Computed values

1. Ca₅GeSe₆ (C2/m): r²SCAN+rVV10 shifted to the HSE06 gap refractive index n (λ → ∞) 2.50, high-frequency relative permittivity 6.23, refractive index n (λ = 589 nm) 2.67, optical birefringence (λ → ∞) 0.004, optical birefringence at 589 nm 0.006, Abbe's number 11
2. YAsP₄ (P2₁/m): r2SCAN meta-GGA single-crystal elastic constant C46 -4.6 GPa
3. TiO₂-II, n-type carriers: r²SCAN + SOC thermoelectric power (TEP) at 900 K with doping of 1e+18 per cubic centimetre -915 uV/K, thermoelectric power (TEP) at 900 K with doping of 1e+19 per cubic centimetre -716 uV/K, thermoelectric power (TEP) at 900 K with doping of 1e+20 per cubic centimetre -518 uV/K, thermoelectric power (TEP) at 900 K with doping of 1e+21 per cubic centimetre -321 uV/K
4. Ta₃TiN₂ (P3m1): r2SCAN meta-GGA V/N 13.1 Å^3/atom
5. La₂Au₄Zn₃Ga (P-4m2): r2SCAN meta-GGA Zn 3d orbital occupancy per atom 10, occupied Zn 3d band center relative to the Fermi level -7.51 eV, Ga 4s orbital occupancy per atom 1.4, occupied Ga 4s band center relative to the Fermi level -6.43 eV, Ga 4p orbital occupancy per atom 2.7, occupied Ga 4p band center relative to the Fermi level -2.83 eV
6. Co₂MnSn(110) [Fm-3m] on Co₂MnGa(110) [Fm-3m]: r²SCAN+rVV10 W_sep 4.51 J m⁻², d_min (film–substrate) 2.46 Å, CPD -0.244 eV
7. Mn2AlO4 (Pnma): r²SCAN+U calculated band gap 0.66 eV
8. Ca3VN3 (Cmcm): r2SCAN meta-GGA valence-band separation Ev1 − Ev2 0.00 eV
9. LaAu3Al3 (Pmmn): r2SCAN meta-GGA (remark: metallic, and in good metals electrons carry most of the heat) K/G 3.00, longitudinal acoustic velocity 3.96 km/s, S-wave velocity VS 1.90 km/s, average sound speed v_avg 2.14 km/s, T_Debye 237 K, minimal lattice thermal conductivity (k_min) 0.60 W/(m K)
10. ZnInGaSe₄(001) (I-4), terminated by a half layer of In over 2 Se: r²SCAN+rVV10 mean surface energy γ 0.89 J m⁻², occupied surface-state level above the bulk VBM 0.54 eV, empty surface state depth below EC 0.10 eV, mean tensile surface stress τ (in-plane average) 0.4 N/m
11. Ra₂UO₃N (Immm): r2SCAN meta-GGA average Bader volume of Ra 28.9 Å³, average Bader volume of U 15.2 Å³, average Bader volume of O 16.1 Å³, average Bader volume of N 14.8 Å³
12. HfZr₃Rh₄ (P4/mmm): r2SCAN meta-GGA Hf 5d partial density of states at the Fermi level per eV per Hf atom 0.67, Zr 4d partial density of states at the Fermi level per eV per Zr atom 0.99, Rh 4d partial density of states at the Fermi level per eV per Rh atom 0.72
13. KCl5 (Cm): r²SCAN+rVV10 area-normalized exfoliation energy 10.6 meV Å⁻², E_exf 40 meV atom⁻¹, single-layer ionization energy (IE) 7.45 eV, monolayer EA 4.39 eV
14. BiRhRuO₆ (P2/c): r²SCAN+rVV10 D_calc 8.15 g/cm^3, energy relative to the most stable decomposition products 39 meV atom⁻¹, cohesive energy 4.71 eV/atom, density of states at the Fermi level 0.26 per eV per atom
15. uvarovite (Ca₃Cr₂Si₃O₁₂): PBE0 spin magnetic moment μS on the chromium atom 2.47 Bohr magnetons
16. Cd₂Hg₃S₅ (R3m): HSE06 hybrid DFT calculated minimum vertical band gap 0.935 eV
17. TiAs₂ (Pnnm): r2SCAN meta-GGA calculated band gap 0.00 eV
18. VWS₂Te₂ (P3m1), using the NbWS₂Te₂ cell parameters: r²SCAN+rVV10 (remark: without LO-TO splitting) highest optical phonon frequency at Γ 379 1/cm
19. Sr₂LaZn₂As₄ (C2/m): r²SCAN+rVV10 perceptual lightness L* 67, CIELAB a* (+ red, − green) -2, colour coordinate b* -5, colour coordinate C* (CIELAB) 6
20. Be₂SnSiP₄ (I-4): r2SCAN meta-GGA wavenumber of the most intense Raman band 331 1/cm, area fraction of the most intense Raman line in per cent 45, Raman efficiency (strongest line) 6300 ×10⁻⁹ per cm per sr, spectrally integrated Raman efficiency (all bands) 14000 ×10⁻⁹ per cm per sr, average electronic dielectric constant 9.33
21. BaSr₂O₃ (P-3m1), V_Sr defect: r²SCAN with HSE06 band edges (remark: further charges may be stable) free-to-bound emission linewidth at 300 K (electron capture in charge state -1) 0.56 eV
22. Hf₃Ge (P4₂/n): r2SCAN meta-GGA calculated band gap 0.00 eV [experiment: band gap 0 eV (metallic, no gap)]
23. Fe₅B₂P (I4/mcm): r2SCAN meta-GGA bulk resistivity times mean free path along the axis where the product is largest 14.4 ×10⁻¹⁶ Ω m², spin polarisation of the current 35 %
24. C₁₆H₇CuN₉ (P-1): r²SCAN+rVV10 slope of Eg versus pressure 105 meV/GPa, calculated hydrostatic deformation potential of the gap (dE_g/dlnV) -1.26 eV, calculated direct band gap deformation potential ∂Eg,dir/∂ln V -1.30 eV, K 12.0 GPa
25. V₃Fe₂Pt₃ (Immm): r²SCAN + SOC magnetic anisotropy energy density 3.19 MJ/m³, κ (magnetic hardness) 5.07, theoretical limit of the magnetic energy product (BH)_max 31 kJ/m³, magnetic polarization J (spin only) 0.39 T
26. CuAlSeS (I2₁2₁2₁), V_Se defect: r²SCAN with HSE06 band edges zero-phonon line energy E_ZPL for capture of a hole by the defect with charge -1 1.86 eV, structural relaxation energy after a defect of charge -1 captures a hole 0.29 eV, avg. phonon energy (h⁺ capture at q = -1) 28 meV, lower bound on the Huang–Rhys factor S for hole capture in charge state -1 10.5, classical energy barrier for hole capture by multiphonon emission at charge -1 2.10 eV, emission peak energy for radiative hole capture in charge state -1 1.57 eV
27. MgTi6S12 (C2/m): r2SCAN meta-GGA interband imaginary permittivity ε″ at 0.5 eV 1.6, interband imaginary permittivity ε″ at 0.75 eV 0.46, interband imaginary permittivity ε″ at 1 eV 5.1, interband imaginary permittivity ε″ at 1.25 eV 6.8, interband imaginary permittivity ε″ at 1.5 eV 7.2, interband imaginary permittivity ε″ at 2 eV 11
28. BaAlSbSe₄ (P2₁/m): r²SCAN+rVV10 shifted to the HSE06 gap calculated absorption onset energy minus bandgap 0.18 eV, direct absorption onset at α = 10 μm⁻¹ 2.83 eV, 589 nm absorption coefficient due to k-conserving transitions 0.00 per μm, ideal solar cell efficiency η (thickness L = 0.5 μm, direct absorption) 10.4 %
29. LaScNi2As2 (P-3m1): r2SCAN meta-GGA La 5d orbital occupancy per atom 2.2, occupied La 5d band center relative to the Fermi level -2.95 eV, La 4f orbital occupancy per atom 0.2, occupied La 4f band center relative to the Fermi level -1.98 eV, Sc 3d orbital occupancy per atom 1.9, occupied Sc 3d band center relative to the Fermi level -2.89 eV
30. CaAg₂Au₂ (I4/mmm): r2SCAN meta-GGA main component Vzz of the EFG tensor at Ca 2.41 ×10²¹ V/m², asymmetry parameter of the electric field gradient at Ca 0.00, magnitude of the Ca quadrupole coupling constant 2.37 MHz, highest pure quadrupole resonance frequency of calcium 0.509 MHz, main component Vzz of the EFG tensor at Ag 2.36 ×10²¹ V/m², asymmetry parameter of the electric field gradient at Ag 0.00
31. Mg3Nb6O11 (P-3m1), at 300 K: r2SCAN meta-GGA phonon frequency below which 50% of the heat is carried 78 1/cm, phonon frequency below which 90% of the heat is carried 191 1/cm
32. weberite-type Tb₃NbO₇: r2SCAN meta-GGA ΔHf -3.65 eV/atom